Computed values

| crystal | space group | case | method | result | measured |
|---|---|---|---|---|---|
| La₂YPt₄Ga₃ | #115 | - | DFT (r2SCAN) | real part of the dielectric function at 633 nm -1.7; absorptive part ε2 of the complex permittivity for 633 nm light 14 | - |
| Cs₂AgScI₆ | #225 | - | r²SCAN+rVV10 | density-of-states mass of conduction electrons 2.9 m_e; conduction band effective density of states Nc at room temperature 1.2e+20 cm⁻³; energy difference between the first and second conduction bands 0.00 eV; hole effective mass mh* 0.72 m_e; valence-band density-of-states effective mass 5.8 m_e; VB effective density of states at room temperature 3.5e+20 cm⁻³ | - |
| zinc sulfate | #62 | neutral V_S defect, S-rich limit | DFT (r2SCAN) | total moment difference (final − initial) 0.0 μ_B | - |
| RbKBiF₆ | #163 | - | r²SCAN shifted to the HSE06 gap | ordinary-ray index of refraction at a wavelength of 589 nm 1.50; n (E ∥ c, λ = 589 nm) 1.48 | - |
| NpAl3 | Pm-3m | - | SevenNet-l3i5 (machine-learned potential) | volume per atom 19 Å3/atom | - |
| Ge₂As₂Te₅ | #164 | negative charge carriers (e⁻) | HSE06 with spin–orbit coupling | max. power factor/τ (T = 300 K) 27 ×10¹⁰ W/(m K² s); max. power factor/τ (T = 600 K) 78 ×10¹⁰ W/(m K² s); max. power factor/τ (T = 900 K) 120 ×10¹⁰ W/(m K² s) | - |
| Tl2Cr2SiTe6 | C2/m | - | r²SCAN+rVV10 | largest sphere-integrated spin magnetic moment 3.12 μ_B | - |
| MgCdBe₄Te₆ | #156 | - | HSEsol | theoretical band gap 2.0 eV | - |
| RuTa₂(P₂O₇)₃ | #14 | - | DFT (r2SCAN) | formation energy per atom -2.4 eV per atom | - |
| La3Ru2Ge7 | Cmmm | - | DFT (r2SCAN) | 5d-projected electron count per La site in the occupied bands 2.2; La 5d-band center vs. EF (occupied states) -2.72 eV; 4f-projected electron count per La site in the occupied bands 0.2; La 4f-band center vs. EF (occupied states) -1.64 eV; 4d-projected electron count per Ru site in the occupied bands 7.4; Ru 4d-band center vs. EF (occupied states) -2.58 eV | - |
| C₂O₅F₂ | #92 | - | r²SCAN+rVV10 | convex hull distance ΔE_hull 286 meV per atom; energy of cohesion 4.48 eV per atom; density 2.23 g/cc | - |
| C₁₆H₁₂BrNO | #2 | - | r²SCAN+rVV10 | conduction-band effective mass 6.50 m_e | - |
| C₁₂H₁₂Cl₃FN₄O₃S | #1 | - | r²SCAN+rVV10 shifted to the HSE06 gap | 589 nm refractive index for polarization 44° off the c-axis 1.65; index of refraction at 589 nm along a principal axis tilted 44° from b 1.80; 589 nm refractive index for polarization 47° off the c-axis 1.90 | - |
| La₂GaSi₂ | #12 | - | DFT (r2SCAN) | ωp 2.37 eV; RMS Fermi velocity 4.19 ×10⁵ m/s; product of electrical resistivity ρ and carrier mean free path λ 38.5 ×10⁻¹⁶ Ω m²; ωp,min 2.18 eV; largest principal plasma frequency 2.55 eV; resistivity–mean free path product along the best axis 32.4 ×10⁻¹⁶ Ω m² | - |
| Zn₂TiON₂ | #36 | - | hybrid DFT (HSE06) | theoretical min. direct gap 3.37 eV; theoretical band gap in the presence of spin-orbit coupling 3.36 eV | - |
| Pt(NH3)4Cl2·4NH3 | P21/c | - | r²SCAN+rVV10 | volume per atom 9 Å3/atom | volume = 9.59 Å³/atom (123 K, diffraction) |